DFT results

At the PBEsol level, bcc sodium shows an a-axis lattice constant of 4.152 Å, a theoretical density of 1.066 g cm⁻³, a mean NN distance of 3.596 Å and an average distance between Na and its 8 nearest neighbours of 3.596 Å. In the lab, it shows a = 4.225 Å and a density of 1 g/cm³ (293 K).
According to PBE, a tungsten dopant on an indium site (W_In) (site 2 of 2) in Ga1 In2 O6 Sc1 (space group #146) (substituted fraction x = 1/8) has an a-axis lattice constant of 5.378 Å, a c of 14.44 Å, an average bond length at the dopant site (6 nearest neighbors) of 2.117 Å and a relative change in volume per atom of -0.049 %.
At the PBE level, Cd1 Te5 Zn4 (space group #119) (+1% equibiaxial strain in (001)) shows an a-axis lattice constant of 4.475 Å, a c of 31.03 Å, a theoretical density of 5.408 g cm⁻³, a mean NN distance of 2.708 Å, a smallest first-neighbour distance of tellurium of 2.690 Å and a longest Te bond length in the first coordination shell of 2.843 Å.
At the r²SCAN level, a tin dopant on an antimony site (Sn_Sb) (site 5 of 5) in Al4 In1 Sb5 (space group #8) (substituted fraction x = 1/15) shows an a-axis lattice constant of 7.659 Å, a length of lattice vector b of 4.426 Å, a c of 18.24 Å, an average bond length at the dopant site (4 nearest neighbors) of 2.683 Å and a relative change in volume per atom of -0.067 %.
According to PBEsol, niobium iron antimonide (space group #216) (P = 6 GPa) has an a-axis lattice constant of 5.828 Å, a theoretical density of 9.075 g cm⁻³, a mean NN distance of 2.524 Å, a smallest first-neighbour distance of antimony of 2.524 Å, a longest Sb bond length in the first coordination shell of 2.524 Å and a volume strain εV of -2.989 %. In experiments on NbFeSb (F-43m) at ambient pressure, a = 5.949 Å (polycrystal, 95.1% dense, X-ray diffraction).
According to PBEsol, C1 Hf1 N1 Zr1 (space group #156) has an a-axis lattice constant of 3.189 Å, a c of 5.484 Å, a theoretical density of 10.17 g cm⁻³ and a mean NN distance of 2.285 Å.
According to PBEsol, Li2ZnGe (space group F-43m) has an a-axis lattice constant of 6.074 Å, a theoretical density of 4.502 g cm⁻³ and a mean NN distance of 2.630 Å. Experiment gives it a = 6.114 Å (diffraction). Experiment gives Li2ZnGe (low-temperature β, Li2ZnSi type, P-3m1) a density of 3.77 g/cm³ (X-ray density, X-ray diffraction).
According to PBEsol, ScAlN2 (space group P4/mmm) (-1.5% uniaxial strain along [110]) has an a-axis lattice constant of 3.017 Å, a c of 4.328 Å, a theoretical density of 4.215 g cm⁻³, a mean NN distance of 2.113 Å, a smallest first-neighbour distance of scandium of 2.113 Å and a longest Sc bond length in the first coordination shell of 2.164 Å.